[r2SCAN+rVV10 with HSE06 band edges] BaAg2SnSeS3 (P1), Al on Sn's site: transition level above valence band (0/-1) = 0.04 eV, transition level below conduction band (0/-1) = 1.17 eV
[DFT-r2SCAN] CaCoN3 (C2/m): electron mass (at 5° from a) = 4.2 m_e, electron mass (along b) = 12 m_e, electron mass (at 5° from the normal to the ab plane) = 34 m_e
[DFT-r2SCAN] Ca3AgIn3 (C2/m, monoclinic): states at the Fermi level = 0.47 per eV per atom
[r2SCAN+rVV10] Cs2LiEuI6 (Fm-3m, cubic): band centre from the Fermi level (filled shells, I 5p) = -1.25 eV
[rev-vdW-DF2] L21 Ni2CuSn, +3% strain along [110], no Poisson relaxation: density of states within about 0.2 eV of the Fermi level = 0.554 states/eV per atom, mean Fermi velocity = 6.090 10⁵ m/s
[DFT-r2SCAN] CaAu(SeO3)2 (C2/c, monoclinic): computed least direct gap = 1.10 eV, computed band gap with spin-orbit coupling = 1.03 eV
[WC] FeCo3Al4 (P4/mmm, tetragonal): density of states within about 0.2 eV of the Fermi level = 0.517 states/eV per atom, spin polarisation near the Fermi level = -34.16 %, largest spin moment on one atom = 0.344 μB
[DFT-HSE06] MgV2O4 (Imma, orthorhombic): density of states within about 0.4 eV of the Fermi level = 0.000 states/eV per atom, largest spin moment on one atom = 1.712 μB [measured: MgV2O4 (tetragonally distorted spinel, I-4m2): ordered moment = 0.47 μB (for V, neutron diffraction)]
[HSE06+SOC] zinc telluride (ZnTe) (P63mc, hexagonal), conduction electrons: Seebeck coefficient at 900 K (doping 1e+18 per cm³) = -421 μV/K, Seebeck coefficient at 900 K (doping 1e+19 per cm³) = -247 μV/K, Seebeck coefficient at 900 K (doping 1e+20 per cm³) = -171 μV/K
[DFT-r2SCAN] Zr3NiRhPtAl3 (P-6, hexagonal): states at the Fermi level = 0.43 per eV per atom
[r2SCAN+rVV10 with HSE06 band edges] orthorhombic Ca2Ge (100) covered by B2 TiRe (110) (remark: this method failed a lab check: a barrier's change between two metals on one substrate): electron barrier = 0.20 eV, hole barrier = 0.50 eV
[DFT-r2SCAN] Sc8CO3N3 (R-3m): unscreened plasma energy of free electrons = 3.75 eV, least unscreened plasma energy over polarisations = 3.66 eV, lowest plasmon = 13.39 eV, sunlight absorbed by an opaque piece = 57 %, daylight through a 10 nm film = 63 %, width of hyperbolic range = 0.00 eV